{"formula": "CuGeP2", "sg": "I-42d", "xc": "r²SCAN", "remark": "without LO-TO splitting", "highest phonon wavenumber at q = 0 (without LO–TO splitting) [cm-1]": 363}
{"formula": "Co2Fe3", "sg": "C2/m", "case": "+2.4% biaxial strain in the (001) plane", "xc": "PET-OMat-S (machine-learned potential)", "remark": "without LO-TO splitting", "highest phonon wavenumber at q = 0 (without LO–TO splitting) [cm-1]": 259}
{"formula": "hexagonal tantalum disilicide", "xc": "r²SCAN", "remark": "without LO-TO splitting", "highest phonon wavenumber at q = 0 (without LO–TO splitting) [cm-1]": 409}
{"formula": "Rh7Sn", "sg": "Fm-3m", "xc": "GFN1-xTB (tight binding)", "remark": "without LO-TO splitting", "highest phonon wavenumber at q = 0 (without LO–TO splitting) [cm-1]": 246}
{"formula": "AlGa4NAs4", "sg": "R3m", "xc": "PET-MAD-S 1.6 (machine-learned potential)", "remark": "without LO-TO splitting", "highest phonon wavenumber at q = 0 (without LO–TO splitting) [cm-1]": 594}
{"formula": "Mg2GaPN4", "sg": "Pmn21", "case": "-0.8% biaxial strain in the (001) plane", "xc": "r²SCAN+D3(BJ)", "remark": "without LO-TO splitting", "highest phonon wavenumber at q = 0 (without LO–TO splitting) [cm-1]": 950}
{"formula": "Li3La3Pd2PtSi3", "sg": "Imm2", "xc": "PET-OMAD-S (machine-learned potential)", "remark": "without LO-TO splitting", "highest phonon wavenumber at q = 0 (without LO–TO splitting) [cm-1]": 392}
{"formula": "Be2STe", "sg": "I-42d", "case": "biaxially strained by +1.2% in the (001) plane", "xc": "r²SCAN", "remark": "without LO-TO splitting", "highest phonon wavenumber at q = 0 (without LO–TO splitting) [cm-1]": 579}
{"formula": "ZrNbW", "sg": "Imma", "xc": "PET-OMAD-S (machine-learned potential)", "remark": "without LO-TO splitting", "highest phonon wavenumber at q = 0 (without LO–TO splitting) [cm-1]": 285}
{"formula": "Ca2MgO3", "sg": "P-3m1", "xc": "SG4", "remark": "without LO-TO splitting", "highest phonon wavenumber at q = 0 (without LO–TO splitting) [cm-1]": 554}
{"formula": "Y2Pt6B", "sg": "Fm-3m", "xc": "SevenNet-l3i5 (machine-learned potential)", "remark": "without LO-TO splitting", "highest phonon wavenumber at q = 0 (without LO–TO splitting) [cm-1]": 466}
{"formula": "CsKH2", "sg": "R3m", "xc": "LDA", "remark": "without LO-TO splitting", "highest phonon wavenumber at q = 0 (without LO–TO splitting) [cm-1]": 783}
{"formula": "Ba3Bi2O7", "sg": "I4/mmm", "xc": "r²SCAN", "remark": "has imaginary modes; without LO-TO splitting", "highest phonon wavenumber at q = 0 (without LO–TO splitting) [cm-1]": 487}
{"formula": "Al3In2N5", "sg": "Immm", "case": "in the unit cell of Sc3In2N5", "xc": "r²SCAN", "remark": "without LO-TO splitting", "highest phonon wavenumber at q = 0 (without LO–TO splitting) [cm-1]": 622}
{"formula": "GeSc2SeTe3", "sg": "R3m", "xc": "rVV10", "remark": "without LO-TO splitting", "highest phonon wavenumber at q = 0 (without LO–TO splitting) [cm-1]": 242}
{"formula": "MgZrIrIn", "sg": "F-43m", "xc": "r²SCAN", "remark": "without LO-TO splitting", "highest phonon wavenumber at q = 0 (without LO–TO splitting) [cm-1]": 293}
{"formula": "LaZnPO", "sg": "P4/nmm", "xc": "r²SCAN", "remark": "without LO-TO splitting", "highest phonon wavenumber at q = 0 (without LO–TO splitting) [cm-1]": 457}
{"formula": "CuScAl4O8", "sg": "R3m", "xc": "SevenNet-0 (machine-learned potential)", "remark": "without LO-TO splitting", "highest phonon wavenumber at q = 0 (without LO–TO splitting) [cm-1]": 739}
{"formula": "ZrGa2F8", "sg": "C2/m", "xc": "PET-MAD-S 1.6 (machine-learned potential)", "remark": "without LO-TO splitting", "highest phonon wavenumber at q = 0 (without LO–TO splitting) [cm-1]": 622}
{"formula": "KAgZrF6", "sg": "P312", "case": "at 10 GPa", "xc": "PBEsol", "remark": "without LO-TO splitting", "highest phonon wavenumber at q = 0 (without LO–TO splitting) [cm-1]": 602}
{"formula": "TiNb5W2Al4", "sg": "I4mm", "case": "[110]–[001] shear strain: +2.4%", "xc": "MACE-MPA-0 (machine-learned potential)", "remark": "doubtful: the cells may differ in a second way, such as a distortion that only some of them made, so their differences needn't come from the stated change; without LO-TO splitting", "highest phonon wavenumber at q = 0 (without LO–TO splitting) [cm-1]": 311}
{"formula": "NiAs-type magnesium telluride", "xc": "r²SCAN+rVV10", "remark": "without LO-TO splitting", "highest phonon wavenumber at q = 0 (without LO–TO splitting) [cm-1]": 311}
{"formula": "strontium pyroniobate (Sr2Nb2O7)", "sg": "C2/m", "lab value": "Sr2Nb2O7 (Cmc21): highest zone-centre phonon = 864.9 cm⁻¹ (300 K, Raman scattering)", "xc": "r²SCAN", "remark": "without LO-TO splitting", "highest phonon wavenumber at q = 0 (without LO–TO splitting) [cm-1]": 868}
{"formula": "Ta4ZrNbW2Co4", "sg": "Amm2", "xc": "r²SCAN", "remark": "without LO-TO splitting", "highest phonon wavenumber at q = 0 (without LO–TO splitting) [cm-1]": 332}